r2SCAN+rVV10 run on amorphous Zr0.76La0.16Hf0.08O1.92 (remark: a learned potential made the glass) finished: optical relative permittivity ε_opt = 4.60, static dielectric constant = 24.2
r2SCAN+U run on monoclinic CaAg2CuF6 (P21/c) finished: net spin moment = 0.10 μB/atom
r2SCAN+rVV10 run on Cs2LiGdAt6 (Fm-3m) finished: energy above the convex hull = 11 meV per atom, crystal density = 6.14 g/cc, spin-orbit-corrected formation energy per atom = -1.285 eV per atom
DFT (r2SCAN) run on Sc6O5 (C2/m) finished: crystal density = 4.37 g/cc, energy above the lowest-energy combination of other phases = 72 meV per atom, cohesive energy (E_coh) = 6.34 eV per atom, density of states at the Fermi level = 0.47 per eV per atom
r2SCAN+rVV10 run on monoclinic SrBiBS4 (C2/m) finished: average net Bader charge per Sr atom = 1.59 e, average net Bader charge per Bi atom = 1.30 e, average net Bader charge per B atom = 1.81 e, average net Bader charge per S atom = -1.18 e
optB88-vdW run on WMoPt2 (Pmmm) finished: lowest zone-center optical phonon frequency (negative if imaginary) = 90.08 cm⁻¹
DFT (PBEsol) run on rhombohedral ordered Mg0.6Zn0.4Se0.4Te0.6 (R3m), +2% (10-10) biaxial strain finished: lowest zone-center optical phonon frequency (negative if imaginary) = 26.33 cm⁻¹
DFT (r2SCAN) run on Ba2Cu2Cd2S5 (C2/m), at 300 K finished: phonon thermal conductivity (κph) = 1.6 W/(m·K), isotopically pure κph = 1.6 W/(m·K), lattice thermal conductivity κL for 100 nm grains = 1.2 W/(m·K), lattice contribution to the thermal diffusivity = 0.92 mm²/s, volumetric heat capacity at constant volume = 1.69 MJ/(m³ K), heat-capacity-weighted anharmonic phonon linewidth as a percentage of frequency = 3.6
DFT (r2SCAN) run on monoclinic Y3Ni7As4 (C2/m) finished: absorptive part of the interband relative permittivity at 3 eV = 12, absorptive part of the interband relative permittivity at 5 eV = 8.2
DFT (r2SCAN) run on HfTiCo2Sb2 (Pm) finished: formation enthalpy = -0.67 eV per atom
r2SCAN+rVV10 run on tetragonal Sr4SeBr6 (P42/nmc) finished: theoretical electronic band gap = 4.11 eV
DFT (r2SCAN) run on VInSn4 (P4/mcc) finished: bare plasma frequency ωpl = 2.96 eV, square root of the mean-square Fermi velocity = 4.40 ×10⁵ m/s, bulk resistivity × electron mean free path = 27.4 ×10⁻¹⁶ Ω m², smallest principal plasma frequency = 2.82 eV, largest principal plasma frequency = 3.22 eV, best-axis ρλ = 23.1 ×10⁻¹⁶ Ω m²
r2SCAN+U run on tetragonal Mg30CoAlO32 (P4/mmm) finished: energy above the convex hull = 27 meV per atom, crystal density = 3.71 g/cc
r2SCAN+D3(BJ) run on cubic dicesium sulfide (Fm-3m) finished: mean atomic volume = 44.4 Å^3/atom; vs observed: Cs2S (Pnma): volume 39.93 Å³/atom (diffraction)
r2SCAN+U and HSE06 run on triclinic Zr9VO20 (P1) finished: highest infrared-active longitudinal optical mode frequency = 783 cm⁻¹
r2SCAN+rVV10 run on orthorhombic BiInS3 (Pnma) finished: pressure dependence ∂νi/∂P of the highest-frequency vibration = 8.2 cm-1/GPa, Grüneisen constant of the highest-frequency vibration = 1.09, lowest mode Grüneisen constant from 50 cm-1 upwards = -0.96, modulus of volume elasticity = 43 GPa
DFT (r2SCAN) run on orthorhombic SrTi2O5 (Cmcm), (100) face, SrTi2O5 termination above SrTi2O5 finished: surface energy = 0.96 J/m^2
r2SCAN+rVV10 run on orthorhombic Ca5Sb2As2 (Cmce) finished: electron density-of-states effective mass = 4.6 mₑ, Nc at room temperature = 2.5e+20 cm^-3, energy of the next conduction band above the lowest one = 0.00 eV, hole eff. mass = 0.67 mₑ, valence band DOS mass = 0.83 mₑ, 300 K effective density of valence-band states NV = 1.9e+19 cm^-3
r2SCAN+rVV10 run on hexagonal V2AlC(10-10)/tetragonal CdZnTe2(100) [zincblende (110)] interface (remark: this method failed a lab check: work of separation) finished: work of separation = 0.92 J/m^2
r2SCAN+rVV10 run on trigonal TiSe2(0001)/rhombohedral Ni3C(10-14) interface finished: work of separation = 1.77 J/m^2, shortest distance across the interface = 2.19 Å, Φ(TiSe2) − Φ(Ni3C) = 1.04 eV
r2SCAN+U run on trigonal CaCdCoF6 (P-31c) finished: Co–F nearest-neighbor distance = 2.05 Å, Ca–F nearest-neighbor distance = 2.25 Å, Cd–F nearest-neighbor distance = 2.25 Å
hybrid DFT (HSE06) run on orthorhombic Cs2AuCl (Cmcm) finished: theoretical smallest valence-to-conduction band gap at the same k-point = 1.039 eV
r2SCAN+U run on CaCrSiO5 (C2/c) finished: energy above the convex hull = 40 meV per atom, crystal density = 3.77 g/cc
hybrid DFT (HSE06) run on monoclinic Bi2MgO5 (P21/c) finished: theoretical electronic band gap = 2.06 eV